DFT-HSE06 predicts that the Sc_Al defect (6-fold site) in delta-Al3Ni2 (on 1 of 18 sublattice sites) has a ΔE_sub of 0.9 eV.
DFT-r2SCAN predicts that NaLi2TlCl6 in R3 has a volume per atom of 23 A^3/atom.
DFT-r2SCAN predicts that Mg2HfPd2 in Cmmm has a DOS at the Fermi level of 0.47 per eV per atom.
DFT-r2SCAN predicts that Sc3RuAu2 in P4/mmm has an imaginary part of the interband dielectric function at 0.5 eV of 38, an imaginary part of the interband dielectric function at 0.75 eV of 24, an imaginary part of the interband dielectric function at 1 eV of 17, an imaginary part of the interband dielectric function at 1.25 eV of 19, an imaginary part of the interband dielectric function at 1.5 eV of 15 and an imaginary part of the interband dielectric function at 2 eV of 12.
r²SCAN+U gives ZnNiPt2O6 in Cmmm a highest phonon frequency ω_max of 758 1/cm, a highest longitudinal-optic mode frequency at the Brillouin zone centre of 755 1/cm, a mean phonon frequency of 404 1/cm, a Debye characteristic temperature from the first moment of the phonon spectrum of 775 K, a largest phonon band gap of 0 1/cm and a vibrational zero-point energy of 75.1 meV per atom.
r²SCAN+rVV10 predicts that In4SbTe3 in I4/mmm has an elongation of the Wulff shape of 1.02, an equilibrium crystal shape (ECS) flatness of 1, an area-weighted mean surface energy from the Wulff construction of 0.44 J/m2, a formation energy E_f of 5 nm NPs of -0.230 eV/atom, a degree of sphericity of the equilibrium crystal habit of 0.88 and an area fraction of {001} facets in the Wulff shape of 24.8 %.
DFT-r2SCAN predicts that ScTiRh2 in P4/mmm has a heat of formation of -0.9 eV/atom.
DFT-r2SCAN gives RuP2O7 in P-1 an average Ru vibrational frequency ω_av of 267 1/cm, an average P vibrational frequency ω_av of 626 1/cm and an average O vibrational frequency ω_av of 531 1/cm.
DFT (LDA) gives GeSi7C8 in F-43m a directionally averaged hole effective mass (harmonic mean) of 0.524 m₀.
r²SCAN shifted to the HSE06 gap predicts that RbLiOs2O8 in C2/m has a n (λ = 589 nm, E at 28° to a) of 1.91, a refractive index for 589 nm light polarised at an angle of 42° to the b-axis of 2.03 and a refractive index for 589 nm light polarised at an angle of 48° to the b-axis of 2.08.
r²SCAN + spin-orbit coupling gives n-type conduction in Cu3Mg2SbO6 in R-3c a (PF/τ)_max (300 K) of 3.4 ×10¹⁰ W/(m K² s), a (PF/τ)_max (600 K) of 9.7 ×10¹⁰ W/(m K² s) and a (PF/τ)_max (900 K) of 16 ×10¹⁰ W/(m K² s).
DFT-HSE06 predicts that the XPS Te 3d5/2 signal of ZnTe in P6422 has a VBM-referenced binding energy (BE) of 569.35 eV.
derived from DFT (r²SCAN) predicts that Tl3S2 in Pm has a band gap of the r2SCAN starting point for G0W0 of 0.25 eV.
DFT-r2SCAN gives Lu3Ni6Si2 in Im-3m a Lu-5d N(E_F) per eV per Lu atom of 0.21, a Lu-4f N(E_F) per eV per Lu atom of 0.003, a Ni-3d N(E_F) per eV per Ni atom of 0.25 and a Si-3p N(E_F) per eV per Si atom of 0.27.
In the lab, EuZnGe (P63/mmc) shows a saturation moment per atom of 2.333 μB (hexagonal ZrBeSi-type, single crystal, in a saturating field, 1.8 K, SQUID magnetometry). mBEEF predicts that EuZnGe in P63/mmc has a net spin moment of 2.3 μB/atom.
GFN1-xTB (tight binding) predicts that NbWSSe3 in P3m1 (ε_biax = +0.8% in the (0001) plane) (remark: doubtful: it relaxed to a cell whose proportions differ from the given one's by over 8%) has a volume per atom of 18 A^3/atom.
DFT-r2SCAN gives Ta4PtC2 in Cmcm a reflectance at 450 nm of 47 %, a reflectance at 550 nm of 53 %, a reflectance at 633 nm of 56 % and a reflectance at 650 nm of 57 %.
r²SCAN + spin-orbit coupling predicts that LaAuO in R-3m has a valence-band spin splitting Δ_v of 0.00 meV, a valence-band spin-splitting coefficient α of 0.00 eV Å, a spin splitting of the conduction band of 0.00 meV and a linear spin-splitting coefficient of the conduction band of 0.00 eV Å.
Experiment gives FeTa2O6 (P42/mnm) a volume of 11.58 Å³/atom (diffraction). r²SCAN+U predicts that columbite-type FeTa2O6 has a volume per atom of 12 A^3/atom.
r²SCAN+rVV10 predicts that SrLaAuTe3 in Pnma has a highest phonon frequency ω_max of 163 1/cm, a highest longitudinal-optic mode frequency at the Brillouin zone centre of 163 1/cm, a mean phonon frequency of 90 1/cm, a Debye characteristic temperature from the first moment of the phonon spectrum of 172 K, a largest phonon band gap of 0 1/cm and a vibrational zero-point energy of 16.7 meV per atom.
MS-B86bl gives AlB5N4P2 in P-6m2 a directionally averaged hole effective mass (harmonic mean) of 0.332 m₀.
DFT-r2SCAN predicts that MgB7 in Imma has a VB1–VB2 splitting of 0.00 eV.
a dielectric-dependent hybrid + spin-orbit coupling predicts that a β-Ga2O3/β-Al1.25In0.5Ga0.25O3 heterostructure, (−201) orientation, at the in-plane lattice constant of β-Al1.25In0.5Ga0.25O3 (remark: this method failed a lab check: barrier for holes) has a hole barrier from β-Ga2O3 into β-Al1.25In0.5Ga0.25O3 of -0.054 eV.
DFT-r2SCAN gives a random alloy of Co2MnGe0.75Sn0.25 in Fm-3m a mixing energy per atom (ΔE_mix) of 11.9 meV per atom, an Ω (regular solution model) of 0.254 eV per shared site, a net spin magnetic moment per atom of 1.26 μB/atom, a calculated density of 8.96 g/cm3 and a V/V_Vegard − 1 of 0.1 %.